Crystal; Space group; System; Theory; Result; lab value
MoY₂Ba₃O₉; C2/c, No. 15; -; DFT-r2SCAN; computed smallest direct band-gap energy E_g,dir 2.49 eV; -
Sc₄BiN₃; P6₃/mmc, No. 194; -; DFT-r2SCAN; atomic volume 14.4 Å³/atom; -
Zn₃HgSb₈; P2₁, No. 4; -; DFT-r2SCAN; E_form -0.05 eV per atom; -
Al₂GaCu; Cmcm, No. 63; -; DFT-r2SCAN; DOS at the Fermi level 0.34 per eV per atom; -
C₃H₄N₄Na₂O₇; C2/c, No. 15; -; DFT-HSE06; "computed smallest direct band-gap energy E_g,dir 2.82 eV; computed E_g (with SOC) 2.81 eV"; -
Cu₃Ta₄; P6/mmm, No. 191; -; DFT-HSE06; atomic volume 15.3 Å³/atom; -
Zn₃P₂S₈; P4̄n2, No. 118; geometry optimized with r2SCAN; DD-RSH-CAM with spin-orbit coupling; computed smallest direct band-gap energy E_g,dir 4.05 eV; band gap = 3.12 eV (optical)
HgAg₂SiSe₄; I4̄2m, No. 121; -; DFT-r2SCAN; "shear elastic modulus 14 GPa; Young's modulus 38 GPa"; -